Simulation summary

Calculations on orthorhombic Cu$_2$ZnSnSe$_2$S$_2$ in Fmm2 with DFT (r2SCAN) yield a bulk modulus of 70 GPa.
With DFT (r2SCAN), we obtain for orthorhombic Co$_2$Ge in Pnma a bulk modulus of 202 GPa.
Calculations on tetragonal CaPdAgGe$_2$ in I-4m2 with DFT (r2SCAN) yield a bulk modulus of 87 GPa.
With DFT (r2SCAN), we obtain for rhombohedral CsScSSe in R3m a bulk modulus of 46 GPa.
With DFT (r2SCAN), we obtain for cubic ordered W$_{0.875}$Mo$_{0.125}$ in Im-3m a bulk modulus of 314 GPa.
Calculations on monoclinic CaCuP$_2$O$_7$ in P2$_1$/c with DFT (r2SCAN) yield a bulk modulus of 75 GPa.
With r2SCAN+rVV10, we obtain for hexagonal BaAgSb in P-6m2 a bulk modulus of 46 GPa.
With Stillinger-Weber (force field), we obtain for orthorhombic ordered CdSe$_{0.2}$Te$_{0.8}$ in Imm2 a bulk modulus of 44 GPa.
With r2SCAN+rVV10, we obtain for monoclinic TiNbSe$_4$ in P2/m a bulk modulus of 39 GPa.
With DFT-PBEsol, we obtain for tetragonal WPtGe in P4/nmm a bulk modulus of 164 GPa.
Calculations on triclinic C$_{10}$H$_6$N$_2$Se$_2$ in P-1 with PET-OMAD-S+D3(BJ) (machine-learned potential) yield a bulk modulus of 14 GPa.
With DFT (r2SCAN), we obtain for tetragonal Ru$_2$TiGa in P4/mmm a bulk modulus of 231 GPa.
In the lab, FeOCl (Pmmn) shows a bulk modulus of 45 GPa (FeOCl type, 6 K, XRD equation of state). Calculations on orthorhombic FeOCl in Pmmn with PBE+D3, Reuss's bound, as under hydrostatic pressure (remark: D3 may have made this false) yield a bulk modulus of 23 GPa.
With PET-OMat-S (machine-learned potential), we obtain for tetragonal Nb$_3$W$_4$Mo in P4/mmm a bulk modulus of 239 GPa.
With hybrid DFT (HSE06), we obtain for BiGa2FeO6 in R3 (remark: not the ground state) a bulk modulus of 170 GPa.
Calculations on chalcopyrite In$_{0.5}$Ga$_{0.5}$Sb with r2SCAN+rVV10 yield a bulk modulus of 50 GPa.
Calculations on cubic VFe$_2$Si in F-43m with SevenNet-0 (machine-learned potential) yield a bulk modulus of 137 GPa.
Calculations on orthorhombic Ca$_2$AuGa in Amm2 with DFT (r2SCAN) yield a bulk modulus of 42 GPa.
Calculations on Cu2SnS3 in Cc with r2SCAN+rVV10 yield a bulk modulus of 78 GPa.
Calculations on orthorhombic Ti$_4$NbIr$_3$ in Pmmm with DFT (r2SCAN) yield a bulk modulus of 212 GPa.
With DFT (r2SCAN), we obtain for tetragonal Ir$_2$TiIn in I4/mmm a bulk modulus of 229 GPa.
Calculations on tetragonal Pt$_5$Al in P4/mmm with EAM (force field) yield a bulk modulus of 230 GPa.
In experiments on PbS (Fm-3m), the bulk modulus is 51 GPa (alpha, rock salt (B1), angle-dispersive powder XRD in DAC). Calculations on galena (PbS) in Fm-3m with DFT (LDA) yield a bulk modulus of 64 GPa.
With r2SCAN+rVV10, we obtain for tetragonal Pb$_6$CuTi$_5$O$_{17}$ in P4mm a bulk modulus of 86 GPa.